Laboratory data

composition	unit cell volume (measured) [Å³]
K2GeF6 (J1_13 type, P-3m1, Z = 1)	127.9
CsScCl3 (P63/mmc, Z = 2, diffraction)	282.8
Al2SiO5 (P-1, 32 atoms per cell, 298 K, diffraction)	293.6
Li3In2 (R-3m, hexagonal axes, Z = 3, single crystal, single-crystal X-ray diffraction)	286
YP (Fm-3m, 8 atoms per cell, diffraction)	181.5
PuO2 (Fm-3m, 12 atoms per cell, powder, 298 K, 244Pu isotope, X-ray diffraction)	157
CuInS2 (roquesite, I-42d, 16 atoms per cell)	335.5
CeAl3Ni2 (P6/mmm, Z = 1, polycrystal, powder X-ray diffraction)	99.65